| compound | symmetry | system | functional | bulk modulus B [GPa] | experiment |
|---|---|---|---|---|---|
| V4MoWMnFe | Pmm2 | m/n superlattice, m = 1, n = 1 | SevenNet-0 (machine-learned potential) | 208 | - |
| ScCo6Ge4 | P-6m2 | - | r2SCAN | 156 | - |
| Sr3Ni | P6322 | - | HSE06 | 18 | - |
| MgZn3Sb4 | P2_1 | - | r2SCAN+rVV10 | 53 | - |
| Ca2NiNbO6 | P2_1/m | - | r2SCAN+U | 159 | - |
| MgCd2O3 | Cmc2_1 | - | r2SCAN | 111 | - |
| La2Zn2Cl | R-3m | - | r2SCAN | 52 | - |
| Ba3RhPd | P2_1/m | - | r2SCAN | 24 | - |
| cadmium(II) selenide | Pm-3n | - | r2SCAN | 41 | CdSe (wurtzite, P63mc): bulk modulus = 53 GPa |
| orthorhombic OsB2 | Pmmn | - | B3LYP | 307 | bulk modulus = 343 GPa (equation of state) |
| LuNiRu | Imma | - | r2SCAN | 166 | - |
| MnPd4Cu4 | I4/mmm | - | r2SCAN | 164 | - |